First-principles data

Crystal & Space group & System & Functional & Remark & Result & observed \\
\hline
Al3Cu2PtRu2 & Cmm2 & - & DFT-PBEsol & - & theoretical density 9.387 g/cm^3; mean nearest-neighbor separation 2.533 angstrom; unit cell dimension a 5.319 angstrom; cell parameter along the b axis 7.462 angstrom; c lattice constant 5.396 angstrom; average nearest-neighbor distance at the 12-coordinate Ru site 2.677 angstrom & - \\
MoGeAs & C2/m & (1 0 -1) facet & DFT-r2SCAN & - & E_vac − EF 4.8 eV & - \\
ScKS2 & P63/mmc & - & DFT-r2SCAN & - & calculated band gap 2.2 eV & - \\
MoLu2O6 & I41/acd & - & DFT-r2SCAN & - & in-plane (ab) hole effective mass 1.3 m₀ & - \\
CdZn3Se4 & Amm2 & - & DFT-PBEsol & - & calculated band gap 1.0 eV & CdZn3Se4 (alloy, F-43m): band gap 2.46 eV (film, 15 K, photoluminescence) \\
tetragonal Al2S3 & - & S-site vacancy (V(S)), site 16h at 0 0.01 0.75, in the growth that favours it most & r2SCAN with HSE06 band edges & - & ΔEf(q = +2) with the Fermi energy at the VBM -1.98 eV & - \\
Cu2GeTe3 & Imm2 & - & r2SCAN+rVV10 & - & copper 3d occupation number per atom 9.8; EF-referenced center of mass of the occupied Cu 3d partial DOS -2.72 eV; germanium 4s occupation number per atom 1.5; EF-referenced center of mass of the occupied Ge 4s partial DOS -9.58 eV; germanium 4p occupation number per atom 2.4; tellurium 5s occupation number per atom 1.8 & - \\
SnMgCu2Te4 & I-4 & Sb atom occupying a Sn lattice site (Sb(Sn)) & r2SCAN+rVV10 with HSE06 band edges & - & zero-phonon line energy E_ZPL for capture of an electron by the defect with charge +1 0.39 eV; lattice relaxation energy for electron capture by the +1 charge state 0.09 eV; PL band maximum ħω_max for radiative capture of a CBM electron in charge state +1 0.30 eV; full width at half maximum of the emission band at room temperature for electron capture at charge +1 0.16 eV & - \\
Ruddlesden-Popper SnSr2O4 & I4/mmm & (1 1 0) facet, a half layer of O termination above Sr2SnO2, from the bulk band edges & DFT-HSE06 & - & surface ionization potential 6.9 eV & - \\
VNbC2 & Pmmn & 2 + 2 superlattice & RPA@r2SCAN & - & enthalpy of formation -0.5 eV per atom & - \\
Sr3Al3Ge2TaO14 & P321 & - & DFT (LDA) & doubtful: it includes the strain energy of another functional's geometry & enthalpy of formation -3.1 eV per atom & - \\
Bi3Th5 & P63/mcm & - & r2SCAN+rVV10 & - & magnetisation μ0M 0.057 T; spin polarisation at the Fermi level 30 % & - \\